DFT results

| Crystal | Symmetry | Method | Remark | Result | lab value |
|---|---|---|---|---|---|
| Mg1 N5 Zr4 | #87 | DFT-r2SCAN | - | highest phonon frequency 562 cm-1; mean phonon frequency 353 cm-1; Debye temperature of the mean phonon frequency 677 K; widest phonon gap 44 cm-1; zero point energy 65.6 meV/atom; isochoric specific heat at 298 K 0.421 J/(g K) | - |
| Dy1 Te2 Tl1 | #166 | r2SCAN+rVV10 | - | highest phonon frequency 161 cm-1; highest longitudinal phonon frequency at gamma 161 cm-1; mean phonon frequency 82 cm-1; Debye temperature of the mean phonon frequency 157 K; widest phonon gap 0 cm-1; zero point energy 15.2 meV/atom | - |
| AuGa2 | Fm-3m | DFT-r2SCAN | - | highest phonon frequency 182 cm-1; mean phonon frequency 118 cm-1; Debye temperature of the mean phonon frequency 227 K; widest phonon gap 8 cm-1; zero point energy 22.0 meV/atom; isochoric specific heat at 298 K 0.216 J/(g K) | Debye temperature 196 K (fluorite) |
| Fe2 O4 Si1 | #62 | r2SCAN+U | - | highest phonon frequency 1009 cm-1; highest longitudinal phonon frequency at gamma 1009 cm-1; mean phonon frequency 409 cm-1; Debye temperature of the mean phonon frequency 785 K; widest phonon gap 232 cm-1; zero point energy 76.1 meV/atom | Debye temperature 511 K (from elastic constants, acoustic Debye temperature) |
| Zr2ON2 | I4/mmm | DFT-r2SCAN | - | highest phonon frequency 934 cm-1; highest longitudinal phonon frequency at gamma 934 cm-1; mean phonon frequency 377 cm-1; Debye temperature of the mean phonon frequency 723 K; widest phonon gap 0 cm-1; zero point energy 70.1 meV/atom | - |
| Lu2 Mo3 O12 | #15 | DFT-r2SCAN | - | highest phonon frequency 959 cm-1; highest longitudinal phonon frequency at gamma 959 cm-1; mean phonon frequency 385 cm-1; Debye temperature of the mean phonon frequency 739 K; widest phonon gap 166 cm-1; zero point energy 71.6 meV/atom | - |
| Ag3BiCd2O6 | C2/m | DFT-r2SCAN | may be too low, without LO-TO splitting | highest phonon frequency 613 cm-1 | - |
| Au2 Ba1 O8 Sr4 | #139 | DFT-r2SCAN | - | highest phonon frequency 634 cm-1; highest longitudinal phonon frequency at gamma 625 cm-1; mean phonon frequency 263 cm-1; Debye temperature of the mean phonon frequency 505 K; widest phonon gap 63 cm-1; zero point energy 48.9 meV/atom | - |